Calculated properties

Formula	Space group	Case	experiment	Functional	Remark	Result
double perovskite Ba2ScSbO6	-	-	band gap = 4.2 eV (powder, diffuse reflectance)	DD-r2SCANH with spin-orbit coupling	-	theoretical band gap Eg 6.44 eV
LiPdAlSi (lithium palladium aluminum silicide)	F-43m, #216	-	-	r²SCAN	-	density ρ 5.14 g/cm3; energy relative to the most stable decomposition products 145 meV/atom; E_coh per atom 3.91 eV atom⁻¹; electronic DOS g(EF) 0.21 per eV per atom
Ta4C2N	P6_3/mmc, #194	-	-	r²SCAN	-	cell volume per atom 12.3 Å³ per atom
UB2O6	C2/c, #15	-	volume = 12.85 Å³/atom (diffraction)	HSE06+D3	-	cell volume per atom 12.6 Å³ per atom
TiSi3C4	P-4m2, #115	-1% (001) biaxial strain	-	GGA-PBEsol	doubtful	electron effective mass m* 0.80 m_0
HoPaO4 (holmium protactinium oxide)	P4/mmm, #123	-	-	r²SCAN	-	ΔEf -4.04 eV atom⁻¹
NaLi3Nb4O12 (sodium lithium niobium oxide)	R3, #146	-	-	GGA-PBEsol	-	density ρ 4.611 g/cm3; mean nearest-neighbour distance 1.938 Å; cell parameter a 5.238 Å; c lattice constant 27.62 Å; average distance d_avg from Li to the 6 nearest atoms 2.183 Å; average distance d_avg from Na to the 6 nearest atoms 2.349 Å
PaSc	I41/amd	no spin	-	r²SCAN	-	theoretical band gap Eg 0.00 eV
HfTaC	P3m1	-	-	r²SCAN	-	bulk resistivity × MFP, basal plane 9.398 10⁻¹⁶ Ω m²; ρ0λ along c 8.165 10⁻¹⁶ Ω m²
Hg3AsS4Cl	P6_3mc, #186	-	-	r2SCAN+D4	-	density ρ 6.35 g/cm3; energy relative to the most stable decomposition products 9 meV/atom
ZrTiO4	I-4m2	(100) surface, 7.8 Å film	bulk ZrTiO4 (alloy, Pbcn): band gap = 3.65 eV (diffuse reflectance at room temperature)	HSE06	-	theoretical band gap Eg 4.49 eV
Th2SbTe	Fm-3m, #225	-	-	r²SCAN	-	bulk modulus K 87 GPa
KBeBO3	P63/m	-	-	r2SCAN+rVV10	-	lowest optical phonon frequency at Γ 17 cm⁻¹; highest Γ-point phonon frequency including LO–TO splitting 1431 cm⁻¹
SrPdO3 (strontium palladium oxide)	Pm-3m, #221	-	-	r²SCAN	-	density ρ 6.43 g/cm3; E_coh per atom 4.35 eV atom⁻¹; electronic DOS g(EF) 0.88 per eV per atom
TiCrP	P-62m	(10-10) surface, 16.5 Å film	-	LDA	doubtful	WF 4.10 eV
WRhCo2 intermetallic	P4/mmm, #123	-	-	MACE-MPA-0 (machine-learned potential)	without LO-TO splitting	highest Γ-point phonon frequency 254 cm⁻¹
rutile OsO2	-	-	-	GGA-PBEsol	-	bulk modulus K 314 GPa
ilmenite NaSbO3	R-3, #148	-	a = 5.33, c = 15.98 Å (E2_2 (ilmenite type)), density = 4.82 g/cm³ (brizziite, specific gravity)	GGA-PBEsol	-	cell parameter a 5.335 Å; c lattice constant 16.02 Å; density ρ 4.863 g/cm3; mean nearest-neighbour distance 2.063 Å
PTeO4F	Cc, #9	-	-	r²SCAN	-	ΔEf -1.92 eV atom⁻¹
Sr2CrRuO6 (strontium chromium ruthenium oxide)	R-3, #148	double counting: following, kelvin: 600	-	PBEsol+DMFT at 600 K	-	magnetic-ion character at the poorer band edge in DMFT, set to 0 if gapless or if a wide band determines the gap 40 %
RuOsAl2 intermetallic	P4/mmm, #123	-	-	PET-OMAD-S (machine-learned potential)	-	bulk modulus K 220 GPa
Ba2La3Ac3In8 intermetallic	Pm-3m, #221	(110) facet	-	r2SCAN+rVV10	-	γ_surf 0.78 J/m2
CdZnTe2	P-4m2	-	-	r²SCAN	-	cell volume per atom 31.8 Å³ per atom
KYCdTe3 (potassium yttrium cadmium telluride)	P6_3mc, #186	-	-	r2SCAN+rVV10	-	ΔEf -1.26 eV atom⁻¹